Simulation summary

Task: estimate the r²SCAN result for B2 ScAg (Pm-3m, cubic) (uniaxially strained by +3% along [001], zero transverse strain).
Answer: D(E) averaged from about 0.2 eV below to about 0.2 eV above E<sub>F</sub> 0.734 states/eV per atom, avg. Fermi velocity v<sub>F</sub> 5.083 10⁵ m/s, polarization-averaged intraband plasma energy 5.252 eV, in-plane Drude plasma frequency 5.200 eV, Drude plasma energy ħω_p along the c axis 5.355 eV and ⟨ρλ⟩ (orientational average) 10.25 10⁻¹⁶ Ω m²

Q: What does r²SCAN give for Pt (Fm-3m, cubic) (pressure: 1.5 GPa)?
A: The electron-phonon coupling constant λ is 0.676 and the electron mean free path λ (300 K) is 5.236 nm.
Measurements on Pt (Fm-3m) at ambient pressure find an electron–phonon coupling constant of 0.6 (empirical, from tunnelling, Tc and specific heat).

Task: estimate the r²SCAN result for Cs<sub>5</sub>BiO<sub>5</sub> (P1, triclinic).
Answer: volume per atom 26 A^3/atom

Q: What does r²SCAN give for La3TlN (Pm-3m, no. 221)?
A: The magnetic moment is 0.0 μ_B/atom.

Q: What does r²SCAN give for NaPrPb<sub>6</sub> (P6<sub>3</sub>/mmc, hexagonal)?
A: The theoretical density is 9.84 g cm⁻³ and the total DOS at the Fermi energy is 0.501 per eV per atom.

Task: estimate the r²SCAN result for Rb<sub>4</sub>Au<sub>2</sub>O (I4/mmm, tetragonal).
Answer: theoretical density 4.76 g cm⁻³ and formation energy ΔE<sub>cp</sub> relative to the most competing phases 19 meV atom⁻¹

Q: What does r²SCAN give for NaNCO (R3m, rhombohedral) (+1% (0001) biaxial strain)?
A: The directional harmonic mean hole mass ⟨1/m<sub>h</sub>*⟩⁻¹ is 2.367 m₀, the E<sub>strained</sub> − E<sub>unstrained</sub> is 0.222 meV atom⁻¹ and the average in-plane stress (tensile positive) is 0.455 GPa.

Q: What does r²SCAN give for NaMnP (P4/nmm, tetragonal)?
A: The theoretical density is 3.09 g cm⁻³ and the E<sub>coh</sub> per atom is 3.19 eV/atom.
When it is measured, the density is 3.13 g/cm³ (Cu2Sb type, measured density).

Task: estimate the r2SCAN+U+rVV10 result for MnFeO<sub>2</sub> (C2/m, monoclinic).
Answer: theoretical density 5.66 g cm⁻³ and formation energy ΔE<sub>cp</sub> relative to the most competing phases 18 meV atom⁻¹

Q: What does r2SCAN+D3(BJ) give for antifluorite Na<sub>2</sub>Se (Fm-3m, cubic) (+1% (001) biaxial strain)?
A: The E<sub>strained</sub> − E<sub>unstrained</sub> is 0.682 meV atom⁻¹ and the average in-plane stress (tensile positive) is 0.550 GPa.

Q: What does r²SCAN give for Li2MgGeO4 (Pc)?
A: The theoretical energy gap is 4.8 eV.
Measurements on Li2MgGeO4 (orthorhombic Pmn2_1, Pmn21) find a band gap of 5.47 eV (powder, 300 K, diffuse reflectance spectroscopy).

Q: What does VASP (HSE06 on PBE+U geometries) give for Ca–P in 8 nm of Ga19In17N36?
A: The trap level above the valence band edge is 0.8035 eV, the nonradiative electron capture barrier is 0.120 eV, the log10 SRH carrier lifetime is -8.45 s and the IQE (1000 A/cm²) is 25.6 %.

Task: estimate the PET-OMAD-S (machine-learned potential) result for chalcopyrite CdSnAs<sub>2</sub>.
Answer: B<sub>0</sub> 54 GPa

Task: estimate the PET-OMat-S (machine-learned potential) result for TaRe2 (P-3m1).
Answer: B<sub>0</sub> 285 GPa

Task: estimate the r²SCAN result for HfRe (Pm-3m, cubic).
Answer: heat of formation -0.3 eV/atom

Task: estimate the r2SCAN+U result for MnSe<sub>2</sub>O<sub>5</sub> (Pbcn, orthorhombic).
Answer: largest altermagnetic splitting between spin-up and spin-down bands 0.28 eV, avg. altermagnetic splitting ΔE<sub>avg</sub> 0.051 eV and energy by which the lowest altermagnetic ordering is favored over its best non-AM competitor 0.5 meV per magnetic atom

Q: What does r²SCAN give for LiNi2F5 (I41/amd)?
A: The largest atom-resolved magnetic moment is 1.71 Bohr magnetons, the magnetisation μ<sub>0M</sub> is 0.00 T and the energy advantage of parallel spin alignment over the best alternative arrangement is -6 meV per magnetic atom.

Task: estimate the r²SCAN result for La2MgO4 (I4/mmm).
Answer: heat of formation -3.4 eV/atom

Task: estimate the PBE+D3(BJ) result for NbWSe<sub>3</sub>Te (P3m1, trigonal).
Answer: D(E) averaged from about 0.2 eV below to about 0.2 eV above E<sub>F</sub> 0.679 states/eV per atom, Voigt–Reuss–Hill shear modulus 26.50 GPa, aggregate Young's modulus Y (VRH) 67.43 GPa, stiffness matrix element C11 120.2 GPa, stiffness matrix element C12 52.51 GPa and stiffness matrix element C13 14.94 GPa

Task: estimate the an estimate of Ce³⁺'s light (PBEsol ΔSCF and a learned potential's force constants) result for melilite-type Sr<sub>2</sub>MgSi<sub>2</sub>O<sub>7</sub>.
Answer: estimated ΔE<sub>Stokes</sub>(Ce³⁺) 0.20 eV and estimated bandwidth of each component of the Ce³⁺ emission doublet at 300 K 181 meV

Task: estimate the GGA-PBE result for Sc<sub>2</sub>Pd (P-62m, hexagonal).
Answer: theoretical density 5.19 g cm⁻³, formation energy ΔE<sub>cp</sub> relative to the most competing phases 67 meV atom⁻¹, E<sub>coh</sub> per atom 4.57 eV/atom and total DOS at the Fermi energy 1.32 per eV per atom

Task: estimate the r²SCAN result for SrCu2ThS4 (Pc).
Answer: theoretical energy gap 1.7 eV

Task: estimate the r²SCAN result for Li2RhGe (Fm-3m).
Answer: maximum phonon frequency ω<sub>max</sub> at the Gamma point (no NAC) 473 cm-1, wavenumber of the softest optical phonon 81 cm-1 and phonon ω<sub>rms</sub> 330 cm-1

Task: estimate the r²SCAN result for Li<sub>9</sub>Cu<sub>5</sub>Si<sub>5</sub> (R3m, rhombohedral).
Answer: theoretical density 3.73 g cm⁻³, formation energy ΔE<sub>cp</sub> relative to the most competing phases 20 meV atom⁻¹, E<sub>coh</sub> per atom 3.26 eV/atom and total DOS at the Fermi energy 0.23 per eV per atom